First-principles data

When ordered Rb0.5Li0.5Br (Cmcm) is calculated with r2SCAN+rVV10, the electron band mass is 0.39 mₑ.
When Hf3Sn2S8 (C2/m) is calculated with DFT-r2SCAN, the electron band mass is 0.58 mₑ.
We ran DFT-r2SCAN on TlRhMo2O8 (P-3m1) and found that its electron band mass is 3.00 mₑ.
When Bi2O2S (Pnnm) is calculated with DFT-r2SCAN, the electron band mass is 0.23 mₑ.
We ran r2SCAN+rVV10 on CsHfS3 (C2/c) and found that its electron band mass is 1.40 mₑ.
We ran r2SCAN+U on Sr2MnTiO6 (Pm-3m) and found that its electron band mass is 0.53 mₑ.
We ran r2SCAN+rVV10 on MoO(P2O7) (C2/m) and found that its electron band mass is 1.30 mₑ.
When Li2ZnCl2Br2 (Cmmm) is calculated with DFT (LDA), the electron band mass is 0.53 mₑ.
We ran DFT-PBEsol on Cd2SnO4 (Fddd) and found that its electron band mass is 0.13 mₑ. Experimentally, Cd2SnO4 (alloy, Fd-3m) has an electron mass of 0.35 m_e (film, Drude fit of reflectance and transmittance).
We ran DFT-r2SCAN on Mg2AsPO7 (Cm) and found that its electron band mass is 0.52 mₑ.
When K4BeBi2 (R-3m) is calculated with r2SCAN+rVV10, the electron band mass is 0.24 mₑ.
When C4H6N4O (P2_1/c) is calculated with r2SCAN+rVV10, the electron band mass is 13.00 mₑ.
We ran DFT-r2SCAN on RbLiMoO4 (Cc) and found that its electron band mass is 10.00 mₑ.
When BiMg2O2(PO4) (Pnma) is calculated with DFT-r2SCAN, the electron band mass is 0.95 mₑ.
When AuGaSe2 (I-42m) is calculated with r2SCAN+D3(BJ), the electron band mass is 0.48 mₑ.
We ran DFT-r2SCAN on Na4PtIn3O8 (C2/m) and found that its electron band mass is 1.20 mₑ.
We ran r2SCAN+rVV10 on Ca2MgSnCl8 (P2/m) and found that its electron band mass is 1.10 mₑ.
When Hf2TeSe3 (P-3m1) is calculated with r2SCAN+rVV10, the electron band mass is 0.37 mₑ.
When LaTaN2O (Pmc2_1) is calculated with DFT-PBEsol, the electron band mass is 0.51 mₑ.
We ran DFT-r2SCAN on LuSc2N3 (P-3m1) and found that its electron band mass is 0.22 mₑ.
We ran DFT-r2SCAN on BaPt(PO4)2 (C2/m) and found that its electron band mass is 1.90 mₑ.
When BaFBr (P4/nmm) (lattice fixed to that of BaFCl) is calculated with WC, the electron band mass is 0.48 mₑ.
When Rb2ZrBr8 (C2/m) is calculated with r2SCAN+rVV10, the electron band mass is 1.50 mₑ.
When Rb2PtTeS (Imm2) is calculated with r2SCAN+rVV10, the electron band mass is 0.64 mₑ.